First-principles data

Compound; Space group; Theory; Remark; Result; lab value
Rh₅Sc; Cmmm; MACE-MPA-0 (machine-learned potential); -; volume 14.8 Å³/atom; -
I₆Rb₂Sn; Fm3̄m; r2SCAN+rVV10; -; "bulk over shear modulus 2.08; longitudinal sound speed 2.28 km/s; transverse sound speed 1.24 km/s; mean sound speed 1.38 km/s; Debye temperature 118 K; minimum lattice thermal conductivity 0.22 W/(m K)"; -
(102̄) Ca₅Nb₃O₁₂ surface; P2₁/c; r2SCAN; -; surface energy 1.06 J/m2; -
La₂RhSi₃; Fmmm; r2SCAN; -; "interband ε2 (0.5 eV) 49; interband ε2 (0.75 eV) 35; interband ε2 (1 eV) 23; interband ε2 (1.25 eV) 17; interband ε2 (1.5 eV) 17; interband ε2 (2 eV) 19"; -
CdGe₂O₅; P1̄; r2SCAN; -; formation energy -1.69 eV/atom; -
trigonal Nd₂O₂Se(011̄1)/PbFCl-type LaSF(001) junction; -; r2SCAN+rVV10 with HSE06 band edges; 4f levels left out; "valence offset (film less substrate) 0.668 eV; conduction offset (film less substrate) 1.30 eV"; -
1T-Se₂Ti; -; OFR2; -; "elastic constant C33 30.4 GPa; elastic constant C44 11.3 GPa; elastic constant C66 44.1 GPa"; C33 = 39 GPa, C44 = 14.3 GPa (trigonal, single crystal, inelastic neutron scattering), C66 = 39 GPa (trigonal, single crystal, inelastic neutron scattering)
O₆PuRbSe; P1; r2SCAN+U; -; "field gradient Vzz (Rb) 2.39 ×10²¹ V/m²; field gradient's asymmetry (Rb) 0.52; quadrupole coupling size (Rb) 7.72 MHz; highest NQR line (Rb) 4.03 MHz; field gradient Vzz (Se) -33.2 ×10²¹ V/m²; field gradient's asymmetry (Se) 0.23"; -